Calculated properties

Compound, Space group, System, expt., Theory, Volume per atom [Å³ per atom]
HfSi4Ti2W, Pmm2, -, -, HSE06 hybrid DFT, 15.4
FePd2Pt, Fmmm, -, -, HSE06 hybrid DFT, 14.6
BaZr0.2Si0.8(PO4)2, C2/m, random alloy, -, r2SCAN meta-GGA, 13.0
F6LiV, C2/m, -, -, r2SCAN meta-GGA, 12.7
WV2O6, P42/mnm, -, volume = 10.54 Å³/atom (diffraction), PET-OMat-S (machine-learned potential), 11.2
CdGeLi2Se2Te2, Fmm2, -, -, PET-OMat-S+D3(BJ) (machine-learned potential), 26.7
BaNb4O6, P4/mmm, -, -, vdW-DF3-opt2, 13.1
Cr5Sb4, I4/m, -, -, r2SCAN meta-GGA, 20.8